Calculated properties

Formula	Symmetry	System	Functional	Remark	Result	experiment
K2ZnGeTe4	C2	-	DFT (r2SCAN)	-	formation energy -0.70 eV per atom	-
NaAs<sub>2</sub>F<sub>7</sub>	Imm2	-	r2SCAN+rVV10	-	density 3.76 g/cm³; energy above competing phases 19 meV/atom; cohesive energy 3.78 eV/atom	-
Au2Be	I4/mmm	(105) surface	DFT (PBE)	-	work function 5.03 eV	-
ThInPo	I4/mmm	-	DFT (PBEsol)	-	volume 29.8 Å³ per atom	-
Rb3Sr2Pd10Tl5	C2/m	-	DFT (r2SCAN)	-	net magnetic moment 0.00 μB per atom	-
Y<sub>2</sub>AlSi<sub>2</sub>	Immm	-	PBE, from the Fermi surface	-	mean plasma frequency 3.95 eV	-
Cu<sub>4</sub>TiS<sub>4</sub>	I-42m	-	hybrid DFT (HSE06)	-	calculated least direct gap 2.80 eV; density 4.48 g/cm³; energy above competing phases -63 meV/atom	-
Li3VO4	P63mc	-	DFT (r2SCAN)	-	electronic permittivity 3.02; lowest optical vibration at Γ 146 cm⁻¹; highest vibration at Γ, with the longitudinal shift 931 cm⁻¹	-
TiN (titanium mononitride)	-	+3.6% strain along [001], no Poisson relaxation	MEAM (force field)	-	energy relative to the unstrained cell 21.74 meV/atom; uniaxial stress, positive in tension 19.14 GPa	-
HgVO<sub>3</sub>	P2<sub>1</sub>/c	-	r2SCAN+rVV10	-	lowest optical vibration at Γ 28 cm⁻¹; highest vibration at Γ, with the longitudinal shift 1018 cm⁻¹; least principal static permittivity 11.57	-
half-Heusler TaCoSn	F-43m	-	DFT (r2SCAN)	-	volume 17.3 Å³ per atom	-
SrCdAsH	R-3m	-	r2SCANh	-	calculated least direct gap 1.95 eV; density 5.04 g/cm³	-
SrAs3	C2/m	-	the RPA on formation and cohesion (on PBEsol's orbitals)	-	formation energy by the RPA -0.62 eV per atom	-
BAsO<sub>3</sub>	R3	-	DFT (PBE)	-	density 2.83 g/cm³; energy above competing phases 50 meV/atom; cohesive energy 5.45 eV/atom	-
Na2HgO2	I4/mmm	-	DFT (PBEsol)	-	volume 15.4 Å³ per atom	volume = 15.49 Å³/atom (diffraction)
Cr<sub>2</sub>S<sub>3</sub> (dichromium trisulfide)	R-3c	-	DFT (r2SCAN)	-	density 3.89 g/cm³; energy above competing phases 7 meV/atom; cohesive energy 4.20 eV/atom	Cr2S3 (phase not stated): density = 3.77 g/cm³ (292 K), cohesive energy = 4.05 eV per atom (heats of formation)
SnGeS<sub>3</sub>Se	P3m1	m/n superlattice, m = 2, n = 2	PBE+D3(BJ)	-	volume 21.7 Å³ per atom	-
Ba2PBr	P63/mmc	-	a fit to the RPA's screening (on r2SCAN's bands)	-	inverse range of the screening 1.15 Å⁻¹	-
wurtzite aluminium arsenide	P6<sub>3</sub>mc	(10-10) slab	r2SCAN+rVV10	-	surface semilocal ionisation energy 5.57 eV; surface semilocal electron affinity 3.48 eV	AlAs (F-43m): surface ionisation energy = 6 eV; AlAs (zincblende, F-43m): surface electron affinity = 3.5 eV (298 K)
half-Heusler ScPtSb	-	-	PBEsol+SOC	-	volume 20.9 Å³ per atom	-
Ce<sub>3</sub>Co<sub>7</sub>P<sub>5</sub>	I-4m2	-	DFT (r2SCAN)	the magnetic order is undecided	net magnetic moment 0.39 μB per atom	-
C15 CaIr<sub>2</sub>	-	-	r2SCAN+rVV10	-	density 13.34 g/cm³; energy above competing phases 23 meV/atom; cohesive energy 6.29 eV/atom; states at Fermi level 0.61 per eV per atom	-
Ti<sub>2</sub>TaS<sub>3</sub>	P-6m2	-	DFT (r2SCAN)	-	density 6.90 g/cm³; cohesive energy 5.73 eV/atom; states at Fermi level 0.499 per eV per atom	-
ScInN<sub>2</sub>	Pmn2<sub>1</sub>	-	B3PW91	-	calculated smallest direct gap 2.922 eV	-